DFT results

r2SCAN meta-GGA predicts that trigonal La₂O₂Se (space group P3̄m1) has a shear modulus G of 50.4 GPa, an E-modulus of 129 GPa, a ν of 0.28, a D_calc of 6.20 g/cm³, a modulus of hydrostatic compression of 97.5 GPa and a universal elastic anisotropy index of 0.16. r2SCAN meta-GGA predicts that cubic LiCsSO₄ (space group F4̄3m) has a V/N of 16.9 Å³ per atom. In the lab, LiCsSO4 (Pnma) shows a volume of 16.19 Å³/atom (diffraction). r2SCAN meta-GGA predicts that Pt3In on amorphous Al2O3 (remark: a learned potential made the glass) has a work function Φ of the detached electrode of 4.79 eV and an unrelaxed W_sep of 1.07 J/m². r2SCAN+rVV10 predicts that monoclinic Cd₂As₃At (space group C2/c) has an average net Bader charge per Cd atom of 0.60 e, an average net Bader charge per As atom of -0.25 e and an average net Bader charge per At atom of -0.45 e. HSE06 hybrid DFT predicts that an oxygen interstitial (Oᵢ) in a-Zr–Si–O (16.7 at.% Zr, 16.7 at.% Si and 66.7 at.% O) (site average) (remark: this method failed its lab check; a learned potential made the glass) has an ε(-2/0) − E_v of 2.15 eV and an E_c − ε(-2/0) of 3.42 eV. r2SCAN + SOC gives triclinic C₁₆H₁₆N₄OS (space group P1̄) a SOC-corrected r2SCAN band gap of 2.42 eV. r2SCAN+rVV10 with HSE06 band edges predicts that the β′-NbRu(111)/α-BaCu₂S₂(100) contact (remark: this method failed a lab check: a barrier's change between two metals on one substrate) has a Schottky barrier height for electrons of 0.844 eV and a Schottky barrier height for holes of 1.19 eV. r2SCAN + SOC predicts that tetragonal Bi₂CaO₆ (space group P4₂/mnm) (remark: The undoped crystal's own electrons and holes change the coefficient by 10 μV/K or more up to 10¹⁹ per cm³ at 300 K, up to 10²⁰ at 600 K and up to 10²¹ at 900 K, and the second set's often at heavier doping and lower temperature too. Those values, of which some even have their sign reversed, hang on the gap, and on giving electrons and holes the same relaxation time. r2SCAN usually makes a gap too narrow. HSE06 gives these bands a gap of 0.99 eV) has a σ/τ (undoped, 300 K) of 0.17 ×10¹⁸ per Ω m s, a σ/τ (undoped, 600 K) of 1.3 ×10¹⁸ per Ω m s and a σ/τ (undoped, 900 K) of 3.3 ×10¹⁸ per Ω m s. derived from AMSET without the carriers' screening of phonons (r2SCAN's bands fitted to HSE06's, with spin-orbit coupling), and from the phonons' Boltzmann equation (r2SCAN) predicts that orthorhombic AuNa₂As (space group Cmcm) has a ZT_max (p-type, T = 600 K, κ_ph scaled from 300 K) of 1.07. DFT (PBEsol) predicts that orthorhombic TiHfSi₄ (space group F222) (biaxially strained by +1.2% in the (001) plane) has a calculated E_g of 0.00 eV. r2SCAN meta-GGA predicts that rhombohedral Sn₂Co₃Zr₂ (space group R3m) has a D_calc of 8.37 g/cm³, a ΔE vs. competing phases of 16 meV/atom, a cohesive energy of 4.99 eV atom⁻¹ and a DOS at E_F of 0.62 per eV per atom. PET-OMat-S (machine-learned potential) predicts that tetragonal RhIrFe₂Zr₄ (space group P4/mmm) has a stiffness matrix element C44 of 43.22 GPa, a Poisson's ratio (Voigt–Reuss–Hill average) of 0.363, a v_L (polycrystal) of 4.867 km s⁻¹, an aggregate shear-wave velocity V_S of 2.259 km s⁻¹ and a Debye temperature Θ_D from the average sound velocity of 293.3 K.